DFT results

Compound & Space group & Case & experiment & Theory & Result \\
\hline
ordered K0.5Na0.5Cl & P4/mmm, No. 123 & - & - & LAK & computed band gap 5.52 eV \\
Nb4SiTe4 & Pbam & - & - & r²SCAN+rVV10 & density 6.39 g/cm³; energy above competing phases -98 meV/atom; cohesive energy 5.37 eV/atom; states at Fermi level 0.13 per eV per atom \\
tetragonal Co2NiGa & I4/mmm, No. 139 & double counting: fixed, kelvin: 600 & - & PBEsol+DMFT at 600 K with a fixed double counting & magnetic ions' share of the states at the poorer edge of the gap by DMFT, taken as 0 if there is no gap or a wide band sets it 0.0 %; mean lasting moment of the Co atoms by DMFT 0.8 μB \\
LiGa2Sn & Fm-3m & - & - & rev-vdW-DF2 & lowest optical phonon at the zone centre (negative if imaginary) 101.9 cm⁻¹ \\
BaAgP & P63/mmc & - & - & r2SCAN & net moment 0.00 μB/atom \\
full-Heusler Fe2NbAl & Fm-3m & - & - & PBE & density 7.44 g/cm³; energy above competing phases -122 meV/atom; cohesive energy 5.46 eV/atom \\
CrTi2O6 & C2/c, No. 15 & - & - & PBE & volume 11.3 Å³/atom \\
ZrGeTe4 & Cmc21 & -3.6% uniaxial strain along [001] & ZrGeTe4 (Cmc21): optical gap 0.5 eV (roughly, an indirect gap, at room temperature, from a Tauc plot, on bulk flakes) & LAK & computed band gap 0.57 eV \\
tetradymite-type Sb2SeTe2 & R-3m, No. 166 & freestanding sheet, 2-layer & - & PBE+D3(BJ) & cleavage energy 0.46 J/m2 \\
La2CoIrO6 & P21/c & - & - & PBE+U & density 8.07 g/cm³; states at Fermi level 0.60 per eV per atom \\
Cu: the Cu(111) surface with 1 Cu, 2 O and 1 S added, structure 17988b & - & - & - & PBEsol & energy from the start -0.87 eV \\
FeNbO4 & P21212 & - & - & r²SCAN+rVV10 & lead of parallel spins over the best other order -199 meV per magnetic atom \\